| Formula | Symmetry | Theory | Remark | Result | measured |
|---|---|---|---|---|---|
| YSc₂AuN | P4/mmm | DFT-r2SCAN | - | calculated band-gap energy 0.00 eV | - |
| ZnMnSnO₄ | P4₁22 | r2SCAN, at 300 K with vibrations | - | V(300 K) from r2SCAN with phonon contributions 12.09 Å3/atom | - |
| La₂InSi | Amm2 | DFT-r2SCAN | metallic, and in good metals electrons carry most of the heat | κ_el at 300 K from the Wiedemann–Franz relation 6.8 W/(m·K); ratio of bulk to shear moduli (K/G) 1.63; longitudinal sound velocity 4.27 km s⁻¹; shear wave velocity 2.48 km s⁻¹; average speed of sound 2.75 km s⁻¹; Debye temperature (Θ_D) 265 K; minimum phonon thermal conductivity 0.54 W/(m·K) | - |
| TiNbPt₂ | P4/mmm | DFT-r2SCAN | - | number of 3d electrons per titanium atom in filled states 2.8; Ti 3d-band center vs. E_F (occupied states) -2.14 eV; number of 4d electrons per niobium atom in filled states 4.2; Nb 4d-band center vs. E_F (occupied states) -2.55 eV; number of 5d electrons per platinum atom in filled states 8.8; Pt 5d-band center vs. E_F (occupied states) -4.19 eV | - |
| Nb2VC2 | C2/m | PET-MAD-S 1.6 (machine-learned potential) | - | lowest optical phonon frequency at Γ (imaginary shown as negative) 159.0 cm^-1 | - |
| Pb₃(B₃O₇)(NO₃) | Pnma | rVV10 | - | cell volume per atom 13.8 Å3/atom | volume = 13.46 Å³/atom (293 K, diffraction) |
| Li2ZrTeO6 | R3 | DFT-r2SCAN | - | C15 13.8 GPa | - |
| Ca2InGa7 | P-4m2 | DFT-r2SCAN | - | number of 5s electrons per indium atom in filled states 1.0; In 5s-band center vs. E_F (occupied states) -6.21 eV; number of 5p electrons per indium atom in filled states 2.1; In 5p-band center vs. E_F (occupied states) -4.13 eV; number of 4s electrons per gallium atom in filled states 1.1; Ga 4s-band center vs. E_F (occupied states) -6.85 eV | - |